First-principles data

compound, symmetry, case, functional, remark, result, measured
Ga2AlBSb4, P3m1, "+2% biaxial strain in the (0001) plane, other dimensions held", r²SCAN+SOC, -, "density of states within about 0.2 eV of the Fermi level 0.038 states/eV per atom; energy relative to the unstrained cell 9.082 meV/atom; mean in-plane stress, positive in tension 2.638 GPa", -
MgAgCuIn, F-43m, -, HSE06, -, density of states within about 0.2 eV of the Fermi level 0.172 states/eV per atom; mean Fermi velocity 16.13 10⁵ m/s, -
dinickel silicide (Ni2Si), P4/nmm, "(100) face, 5.1 Å thick layer", MS1, -, density of states within about 0.2 eV of the Fermi level 0.403 states/eV per atom, -
AlB2-type zirconium boride, -, "ε_[0001] = -2%, uniaxial", r²SCAN, -, "density of states within about 0.2 eV of the Fermi level 0.109 states/eV per atom; energy relative to the unstrained cell 5.341 meV/atom; uniaxial stress, positive in tension -8.242 GPa", -
MnNiO2, Cmmm, 4 GPa, MN15-L, doubtful, density of states within about 0.2 eV of the Fermi level 0.412 states/eV per atom; spin polarisation near the Fermi level -36.43 %; largest spin moment on one atom 4.507 μB, -
ordered Hf0.5Zr1.5CN, Pmmm, -, MS1, -, density of states within about 0.2 eV of the Fermi level 0.229 states/eV per atom, -
MnPdP, P4/nmm, -, HSE06, -, density of states within about 0.2 eV of the Fermi level 0.332 states/eV per atom; spin polarisation near the Fermi level 14.71 %; largest spin moment on one atom 2.970 μB, -
Rh3Cu, P4/mmm, -, rev-vdW-DF2, -, density of states within about 0.2 eV of the Fermi level 1.065 states/eV per atom; mean Fermi velocity 3.743 10⁵ m/s, -
Pt7Ni, Fm-3m, (001) in-plane biaxial strain of +2%, WC, -, density of states within about 0.2 eV of the Fermi level 1.737 states/eV per atom; spin polarisation near the Fermi level -26.27 %; largest spin moment on one atom 0.948 μB, -
CsCl-type NpAs, Pm-3m, -, PBEsol+SOC, -, "density of states within about 0.2 eV of the Fermi level 2.215 states/eV per atom; largest spin moment on one atom 3.420 μB; largest orbital moment on one atom, in size 2.556 μB", NpAs (Fm-3m): ordered moment = 2.5 μB (for Np)
rock-salt titanium(III) nitride, -, (111) in-plane biaxial strain of -1%, LAK, -, "density of states within about 0.2 eV of the Fermi level 0.418 states/eV per atom; mean Fermi velocity 7.120 10⁵ m/s; energy relative to the unstrained cell 3.315 meV/atom; mean in-plane stress, positive in tension -6.172 GPa", -
ScFeC2, Amm2, +1.6% biaxial strain in the (001) plane, PBEsol, -, density of states within about 0.2 eV of the Fermi level 0.546 states/eV per atom; mean Fermi velocity 2.261 10⁵ m/s; spin polarisation near the Fermi level -26.56 %; largest spin moment on one atom 0.911 μB; magnetocrystalline anisotropy (positive for an easy axis) 0.006 meV/atom; magnetocrystalline anisotropy per volume (positive for an easy axis) 0.086 MJ/m³, -
Co4Pt5Cu, P4/mmm, "(001)-plane biaxial strain: +3%, cell clamped out of plane", r²SCAN, -, "density of states within about 0.2 eV of the Fermi level 0.817 states/eV per atom; spin polarisation near the Fermi level -62.89 %; largest spin moment on one atom 2.259 μB; orbital moment of the most magnetic element 0.111 μB; energy relative to the unstrained cell 36.72 meV/atom; mean in-plane stress, positive in tension 13.13 GPa", -
Ga2NSb, Pmc2_1, "ε_[100] = -2.4%, uniaxial", PBEsol, -, "density of states within about 0.2 eV of the Fermi level 0.259 states/eV per atom; energy relative to the unstrained cell 2.886 meV/atom; uniaxial stress, positive in tension -1.750 GPa", -
Fe6GaTl, P4/mmm, -, PBEsol, -, density of states within about 0.2 eV of the Fermi level 0.451 states/eV per atom; spin polarisation near the Fermi level -41.04 %; shear modulus (Hill average) 71.19 GPa; Young's modulus (Hill average) 188.7 GPa; elastic constant C11 233.0 GPa; elastic constant C12 152.1 GPa, -
molybdenum(VI) sulfide (MoS3), Imma, "(001)-plane biaxial strain: +2%, cell clamped out of plane", GFN1-xTB (tight binding), -, "density of states within about 0.2 eV of the Fermi level 0.497 states/eV per atom; energy relative to the unstrained cell 9.105 meV/atom; mean in-plane stress, positive in tension 3.727 GPa", -
Zr2TaS5Te, Cm, +1% biaxial strain in the (001) plane, r²SCAN+D3(BJ), -, "density of states within about 0.2 eV of the Fermi level 0.385 states/eV per atom; energy relative to the unstrained cell 2.095 meV/atom; mean in-plane stress, positive in tension 1.438 GPa", -
Li2CuSn2, I41/amd, -, r²SCAN, -, density of states within about 0.2 eV of the Fermi level 0.261 states/eV per atom, -
YPd2Zn, P63/mmc, -, LAK, -, density of states within about 0.2 eV of the Fermi level 0.438 states/eV per atom, -
famatinite Cu3SbS4, I-42m, "ε_[110] = +0.8%, uniaxial", PBEsol, -, "density of states within about 0.2 eV of the Fermi level 0.256 states/eV per atom; energy relative to the unstrained cell 0.269 meV/atom; uniaxial stress, positive in tension 0.595 GPa", -
SrNiAgGa, R3m, in the SrNiCuGa lattice, HSE06, -, density of states within about 0.2 eV of the Fermi level 0.457 states/eV per atom; mean Fermi velocity 7.130 10⁵ m/s, -
PdAl6Ge2, P-62m, -, PBEsol, -, density of states within about 0.2 eV of the Fermi level 0.317 states/eV per atom; shear modulus (Hill average) 35.95 GPa; Young's modulus (Hill average) 95.05 GPa; elastic constant C11 140.7 GPa; elastic constant C12 82.48 GPa; elastic constant C13 58.81 GPa, -
AgSb, Amm2, -, MS-PBEl, -, density of states within about 0.2 eV of the Fermi level 0.478 states/eV per atom, -
InAu2Sb, R-3m, +0.8% uniaxial strain along [1-100], PBEsol, -, "density of states within about 0.2 eV of the Fermi level 0.435 states/eV per atom; mean Fermi velocity 11.07 10⁵ m/s; energy relative to the unstrained cell 0.130 meV/atom; uniaxial stress, positive in tension 0.240 GPa", -